DFT results

| Crystal | Symmetry | System | Theory | Result | measured |
|---|---|---|---|---|---|
| AlB2P3 | Imm2, #44 | - | DFT-PBEsol | directionally averaged linear coefficient of thermal expansion (CTE) at 300 K 3.132 10⁻⁶/K; mean Gruneisen parameter ⟨γ⟩ (300 K) 0.604; isobaric heat capacity Cp at T = 300 K 104.04 J/(mol K); third-law entropy at 298.15 K 84.96 J/(mol K) | - |
| SrHf2O4F2 | C2/c | - | r2SCAN+rVV10, harmonic, at constant volume | harmonic vibrational heat capacity at 298 K calculated with r2SCAN 178.2 J/(mol K) | - |
| ErZn2Ga2 | I4/mmm, #139 | - | PBEsol, quasi-harmonic to first order, at constant pressure, with the electrons' part, if any | constant-pressure heat capacity at 300 K calculated with PBEsol 123.0 J/(mol K) | - |
| K3Nb3O6(BO3)2 | P31m, #157 | - | a learned potential, harmonic, at constant volume, on a structure that the potential relaxed and DFT didn't | MLIP harmonic CV(298 K) 360 J/(mol K) | - |
| MnAs2O6 | P-31m, #162 | - | harmonic phonons (r2SCAN+U, with PBE+U's Born charges) | r²SCAN+U mean phonon frequency ⟨ω⟩ 434 1/cm; phonon ω_max (r2SCAN+U) 776 1/cm; E_ZPE (r²SCAN+U) 80.8 meV/atom; CV at 298 K (harmonic, r²SCAN+U) 154.8 J/(mol K) | - |
| MgPtAl2 | Cmcm | element: Pt | PBEsol, harmonic, at constant volume | vibrational heat capacity at 298 K from PBEsol harmonic phonon calculations 90.8 J/(mol K) | - |
| SrCd2As2 | P-3m1 | - | PET-OMAD-S (machine-learned potential) | lowest Γ-point phonon frequency excluding acoustic modes (imaginary reported as negative) 61.28 1/cm; directionally averaged linear coefficient of thermal expansion (CTE) at 300 K 14.62 10⁻⁶/K; α⊥c(300 K) 12.37 10⁻⁶/K; c-axis coefficient of thermal expansion (CTE) at 300 K 19.13 10⁻⁶/K; mean Gruneisen parameter ⟨γ⟩ (300 K) 1.389; isobaric heat capacity Cp at T = 300 K 123.25 J/(mol K) | - |
| rocksalt lithium iodide (LiI) | - | - | PET-OMAD-S (machine-learned potential) | directionally averaged linear coefficient of thermal expansion (CTE) at 300 K 36.38 10⁻⁶/K; mean Gruneisen parameter ⟨γ⟩ (300 K) 1.540; isobaric heat capacity Cp at T = 300 K 50.18 J/(mol K); third-law entropy at 298.15 K 83.52 J/(mol K) | linear thermal expansion coefficient 59 10⁻⁶/K (295 K, compiled room-temperature measurements), Grüneisen parameter 2.19 (NaCl structure, from thermal data), heat capacity 50.28 J/(mol K) (298.15 K), standard entropy 85.7 J/(mol K) (298 K) |
| ScGaAlN3 | P3m1, #156 | - | PET-OMAD-S (machine-learned potential) | lowest Γ-point phonon frequency excluding acoustic modes (imaginary reported as negative) 140.1 1/cm; directionally averaged linear coefficient of thermal expansion (CTE) at 300 K 8.951 10⁻⁶/K; α⊥c(300 K) 9.024 10⁻⁶/K; c-axis coefficient of thermal expansion (CTE) at 300 K 8.806 10⁻⁶/K; mean Gruneisen parameter ⟨γ⟩ (300 K) 1.879; isobaric heat capacity Cp at T = 300 K 113.58 J/(mol K) | - |
| Y2PaNH4 | R3m, #160 | - | PBEsol, quasi-harmonic to first order, at constant pressure | constant-pressure heat capacity at 300 K calculated with PBEsol 112.0 J/(mol K) | - |
| UB | C2/m, #12 | - | PBEsol, harmonic | ratio of upper to lower edge frequency of the lowest phonon band gap (PBEsol, 1 if no gap) 2.18; harmonic ZPVE at the GGA-PBEsol level 69.0 meV/atom; vibrational entropy at 298 K (PBEsol) 48.0 J/(mol K); vibrational heat capacity at 298 K from PBEsol harmonic phonon calculations 36.8 J/(mol K) | - |
| beryllium (Be) | P63/mmc, #194 | at 3 GPa | PET-OMAD-S (machine-learned potential) | third-law entropy at 298.15 K 8.515 J/(mol K) | Be (P63/mmc) at ambient pressure: standard entropy 9.5 J/(mol K) (298.15 K) |
| Ce3Pt3Sb4 | I-43d | - | r2SCAN, harmonic | entropy of lattice vibrations at 298 K at the r2SCAN level 433 J/(mol K); minimum r2SCAN phonon frequency at cell-doubling zone-boundary points (negative if imaginary) 45 1/cm; highest optical phonon frequency at the Gamma point calculated with r2SCAN without LO/TO splitting 168 1/cm; mean vibrational frequency from the r²SCAN functional 108 1/cm; zero-point energy (r2SCAN) 20.1 meV/atom; frequency of the leading phonon instability in r²SCAN (negative, 0 if no mode is unstable) 0 1/cm | - |
| CsRb2NaSe2 | Cmcm, #63 | element: Cs | a learned potential, harmonic, on a structure that the potential relaxed and DFT didn't | MLIP ratio of the top to the bottom of the first phonon gap (1 if gapless) 1.27; zero-point energy from a machine-learned potential 16.8 meV/atom; MLIP vibrational entropy S_vib at 298 K 297.0 J/(mol K); average vibrational frequency of Cs from a machine-learning potential 50 1/cm; single-axis rms vibrational amplitude of cesium at 298 K with a machine learning interatomic potential 0.187 angstrom | - |
| yttrium monosilicide (YSi) | Pnma, #62 | - | PBEsol, quasi-harmonic to first order, at constant pressure, with the electrons' part, if any | constant-pressure heat capacity at 300 K calculated with PBEsol 46.8 J/(mol K) | - |
| ZnTe | R3m | - | DFT-PBEsol | directionally averaged linear coefficient of thermal expansion (CTE) at 300 K 7.777 10⁻⁶/K; mean Gruneisen parameter ⟨γ⟩ (300 K) 0.827; isobaric heat capacity Cp at T = 300 K 48.34 J/(mol K); third-law entropy at 298.15 K 81.98 J/(mol K) | ZnTe (F-43m): linear thermal expansion coefficient 8.2 10⁻⁶/K (300 K), standard entropy 82.12 J/(mol K) (298 K, from fit to measured heat capacities, calorimetry); ZnTe (cubic, F-43m): heat capacity 51 J/(mol K) (300 K); ZnTe (zincblende, F-43m): Grüneisen parameter 0.07 (low-temperature limit, from thermal expansion) |